compound & symmetry & system & theory & result & observed \\
\hline
Tm3YO6 & R3 & - & DFT-PBE & calculated density 8.09 g/cm³; signed distance to the hull of all other phases (positive above) 51 meV per atom & - \\
CaLaMnO$_{4}$ & P4/nmm & - & r²SCAN+U+rVV10 & total magnetic moment per atom 0.0 μ_B/atom & - \\
Th$_{3}$Pt$_{5}$H & P$\bar{6}$2m & - & DFT-PBEsol & average volume per atom 19 Å^3/atom & - \\
LiHF$_{2}$ & Pnnm & - & DFT-r2SCAN & total magnetic moment per atom 0.0 μ_B/atom & - \\
LiBiO$_{2}$ & P2$_{1}$/m & - & r²SCAN+D4 & average volume per atom 14 Å^3/atom & LiBiO2 (Ibam): volume 14.51 Å³/atom (diffraction) \\
sinoite (Si$_{2}$N$_{2}$O) & - & +3% uniaxial strain along [010] & DFT-PBEsol & lowest optical phonon frequency at Γ (imaginary shown as negative) 163.8 cm-1; κ$_{l}$,avg (300 K) 74.18 W/(m K); average lattice thermal conductivity of the isotopically pure crystal at 300 K 75.30 W/(m K) & - \\
HeCoF$_{3}$ & I4/mcm & - & r²SCAN+U fit to orders, Monte Carlo & T_N (fit to magnetic configurations) 542 K & - \\
B$_{6}$P & R$\bar{3}$m & - & GLLB-SC & computed electronic band gap 3.6 eV & band gap 3.3 eV (boron carbide type, 300 K, indirect, E perpendicular to c, optical absorption) \\
YPb$_{2}$ & Cmcm & - & DFT-r2SCAN & calculated density 9.77 g/cm³; signed distance to the hull of all other phases (positive above) -11 meV per atom; E$_{coh}$ 3.76 eV/atom; density of states at the Fermi energy 0.452 per eV per atom & - \\
CaPbO$_{3}$ & Pnma & - & DFT-r2SCAN & average volume per atom 14 Å^3/atom & - \\
ScZr$_{2}$Ni$_{9}$ & R$\bar{3}$m & - & DFT-r2SCAN & calculated density 8.24 g/cm³; signed distance to the hull of all other phases (positive above) 7 meV per atom; E$_{coh}$ 5.19 eV/atom; density of states at the Fermi energy 0.58 per eV per atom & - \\
Mg$_{5}$SiSb$_{2}$ & R$\bar{3}$m & - & r²SCAN+rVV10 & largest principal effective mass of holes 1.12 m0; vertical energy spacing from the valence band edge to the next band below 0.25 eV; smallest vertical gap to the next band up among states near the conduction band edge 0.08 eV; closest approach in energy of the top valence band to the next lower band around the VBM 0.16 eV; complexity factor N$_{v}$*K* for electrons 9.9 & - \\
α-Mn$_{2}$O$_{3}$ & Ia$\bar{3}$ & - & r²SCAN+U & average volume per atom 11 Å^3/atom & volume 10.48 Å³/atom (diffraction) \\
CrVF$_{4}$ & C2/m & - & r²SCAN+U & largest atomic magnetic moment 3.12 μB; μ_0M_s 0.00 T; FM stabilisation energy against the most favourable competing order -1.4 meV per magnetic atom & - \\
ZrTa$_{2}$C$_{3}$ & P$\bar{3}$m1 & - & DFT (LDA) & mean density of states in a window of roughly ±0.2 eV centred on E$_{F}$ 0.289 states/eV per atom & - \\
Bi2AlTe2Br5 & P-1 & gap: HSE06, wavelength: 589, thickness: 500 & r²SCAN+D4 with independent particles and HSE06's gap, at long wavelengths & n(0) (IPA) 2.64; independent-particle birefringence Δn in the long-wavelength limit 0.234 & - \\